Calculated properties

Calculations on Cu2GeNb2Si in P4mm, #99 with DFT (r2SCAN) yield a bulk modulus B0 of 186 GPa.
With DFT (r2SCAN), we obtain for P hopping between interstitial positions in zircon-type hafnium silicate (5+ charge state) (remark: r2SCAN's barrier changed by -0.31 eV from the smaller supercell to the larger, so it may not be converged in the cell's size; In r2SCAN a form with the displaced host atom further from the guest, or the host further rearranged, lies up to 0.6 eV below the lowest compact form; this method missed its lab check) an Em along [0 0 1] of 1.45 eV.
With hybrid DFT (HSE06), we obtain for Ag substituting for Al in NbRu2Al in Fm-3m (1 in 8) a density of states N(E) averaged over approximately EF ± 0.4 eV of 0.274 states/eV per atom.
With r2SCAN+rVV10, we obtain for a film of tetragonal SnF4 (001) on cubic CsPbBr3 (110), lattice match 2 a W_sep of 0.228 J m⁻², a closest atomic contact across the interface of 2.85 angstrom and an interfacial dipole energy of 0.938 eV.
Calculations on Cl4Cs3NpO2 in C2/c, #15 with r2SCAN+U yield a volume of 32.7 Å³ per atom. Measurements on it find a volume of 32.08 Å³/atom (diffraction).
Calculations on La2NiPb2Pd in P-6m2, #187 with DFT (r2SCAN) yield a density of states N(E) averaged over approximately EF ± 0.2 eV of 0.713 states/eV per atom.
Calculations on Sn on Bi's site in Ca2BiVO6 in Cmc21 with r2SCAN with HSE06 band edges yield a (+/0) level relative to the valence band maximum of 2.05 eV, a (+/0) level's depth below the conduction band minimum of 2.15 eV, a (0/-) level relative to the valence band maximum of 2.23 eV and a (0/-) level's depth below the conduction band minimum of 1.97 eV.
With DFT-PBEsol, we obtain for AsKLi2 in R-3m, #166 an electron band mass of 0.17 m_e.
With r2SCAN+U, we obtain for AgFe(CO3)2 in R-3 (at 600 K) a frequency at 50% cumulative lattice thermal conductivity of 57 cm⁻¹ and a frequency at 90% cumulative lattice thermal conductivity of 205 cm⁻¹.
With DFT (r2SCAN), we obtain for Mg4PtGa3 in Pmm2 (remark: metallic, and in good metals electrons carry most of the heat) a Pugh's ratio B/G of 2.06, a longitudinal sound velocity of 4.22 km/s, a shear wave velocity of 2.29 km/s, a mean sound velocity vm of 2.56 km/s, a Debye characteristic temperature of 289 K and a minimum lattice contribution to the thermal conductivity of 0.70 W/m-K.
Calculations on Y6NiTe5 in C2/m with r2SCAN+rVV10 yield an E_f of -1.42 eV atom⁻¹.
Calculations on antiperovskite K3OI (110)/orthorhombic Ba2ZnSb2 (010) with r2SCAN+rVV10 with HSE06 band edges yield a VBO (film − the substrate) of -1.05 eV and a CBO (film − the substrate) of 0.69 eV.
Calculations on Ba3BrH5 in Cmcm, #63 with r2SCAN+SOC yield a band gap Eg including spin-orbit coupling (r2SCAN) of 3.05 eV.
With PBEsol+D3(BJ), we obtain for Cd3S2Se in Cmc21, #36 a calculated energy gap of 0.81 eV.
With r2SCAN+rVV10, we obtain for C13H13ClN2O3 in P21, #4 a nearest-neighbour H–O distance of 1.01 angstrom, a nearest-neighbour H–N distance of 1.02 angstrom, a nearest-neighbour C–H distance of 1.08 angstrom, a nearest-neighbour C–O distance of 1.25 angstrom, a nearest-neighbour C–N distance of 1.33 angstrom and a NN C–C separation of 1.37 angstrom.
With HSE06+SOC, we obtain for holes in Ba2BrP7 in P21/m, #11 an absolute Seebeck coefficient S(T = 300 K) at doping level N = 1e+18 cm⁻³ of 549 uV/K, an absolute Seebeck coefficient S(T = 300 K) at doping level N = 1e+19 cm⁻³ of 351 uV/K, an absolute Seebeck coefficient S(T = 300 K) at doping level N = 1e+20 cm⁻³ of 165 uV/K and an absolute Seebeck coefficient S(T = 300 K) at doping level N = 1e+21 cm⁻³ of 45 uV/K.
Calculations on a random alloy of ScNi1.5Pd0.5Sn in Fm-3m with DFT (r2SCAN) yield a mixing energy of 16.5 meV per atom, an enthalpic interaction parameter of 0.176 eV per shared site, a ρ of 8.09 g/cm³ and a relative volume deviation from Vegard's law of 0.5 %.
With r2SCAN+rVV10, we obtain for AlAuBr3Cl in P1, #1 an electron band mass of 0.42 m_e.
Calculations on C8H23AgN2O5 in P-1, #2 with r2SCAN+rVV10 yield a stiffness coefficient c11 of 22.3 GPa, a stiffness coefficient c12 of 11.0 GPa, a stiffness coefficient c13 of 17.0 GPa, a stiffness coefficient c22 of 19.3 GPa, a stiffness coefficient c23 of 16.7 GPa and a stiffness coefficient c33 of 32.5 GPa.
Calculations on AsO6PtZn in P-31c, #163 with DFT (r2SCAN) yield a mean Bader basin volume V_Bader of Zn of 9.0 Å3, a mean Bader basin volume V_Bader of Pt of 11.8 Å3, a mean Bader basin volume V_Bader of As of 5.9 Å3 and a mean Bader basin volume V_Bader of O of 11.2 Å3.
With DFT-PBEsol, we obtain for the (101) surface of BiCuOTe in P4/nmm a surface formation energy of 0.41 J m⁻².
Calculations on a sheet of STeW (2L, θ = 180°, S atop Te) with r2SCAN+D3(BJ) yield an interlayer binding energy of the bilayer of 0.313 J m⁻².
Calculations on CoMn2Si3 in Cmmm, #65 (+4.5% strain applied along the [100] axis) with DFT-PBEsol yield a volume of 13.3 Å³ per atom.
With r2SCAN+rVV10, we obtain for C2H8N10O4 in P21/c, #14 an electron band mass of 11.00 m_e.
With DFT (r2SCAN), we obtain for Ti2Ni9Zn in P4/mmm an intraband plasma frequency of 2.56 eV, a √⟨v_F²⟩ of 2.41 ×10⁵ m/s, a ρ0λ product of 23.7 ×10⁻¹⁶ Ω m², a plasma frequency along the direction where it is lowest of 2.19 eV, a ħω_p (max) of 2.73 eV and a ρλ product along the best axis of 20.0 ×10⁻¹⁶ Ω m².
With r2SCAN+rVV10, we obtain for Ge4SeTe3 in R3m, #160 a number of 4s electrons per germanium atom in filled states of 1.9, a VBM-referenced center of mass of the occupied Ge 4s partial DOS of -7.53 eV, a number of 4p electrons per germanium atom in filled states of 2.2, a number of 5s electrons per tellurium atom in filled states of 1.8, a VBM-referenced center of mass of the occupied Te 5s partial DOS of -11.60 eV and a number of 5p electrons per tellurium atom in filled states of 4.1.
Calculations on Ti2NiIr in Fmmm with DFT (r2SCAN) yield a volume of 14.3 Å³ per atom.
With r2SCAN+rVV10, we obtain for the (010) surface of CoNiSi2 in Pmc21, #26 (11.5 Å thick layer) (remark: doubtful: it includes the strain energy of another functional's geometry) a surface formation energy of 3.52 J m⁻².
With SOGGA, we obtain for the (010) surface of AlCdCuTe3 in Cm, #8 (8.7 Å thick layer) (remark: doubtful: it includes the strain energy of another functional's geometry) a surface formation energy of 0.35 J m⁻².
Calculations on Ca3CrN4 in Pmn21, #31 with DFT (r2SCAN) yield a ΔE_hull of 110 meV per atom, an atomization energy per atom of 4.68 eV atom⁻¹ and a ρ of 3.06 g/cm³.
Calculations on a Si-on-Mg antisite defect (Si_{Mg}) in wurtz-stannite Cu2MgSe4Si (optimal growth conditions for forming the defect) with r2SCAN with HSE06 band edges yield a formation energy in the +2 charge state with the Fermi level at the valence band maximum of 0.58 eV, a formation energy in the +1 charge state with the Fermi level at the valence band maximum of 1.18 eV, a formation energy in the 0 charge state with the Fermi level at the valence band maximum of 1.99 eV, a formation energy in the -1 charge state with the Fermi level at the valence band maximum of 3.82 eV and a formation energy in the -2 charge state with the Fermi level at the valence band maximum of 6.11 eV.
With DFT (r2SCAN), we obtain for In2MnNi9 in P4/mmm, #123 a total magnetic moment per atom of 0.62 Bohr magnetons per atom.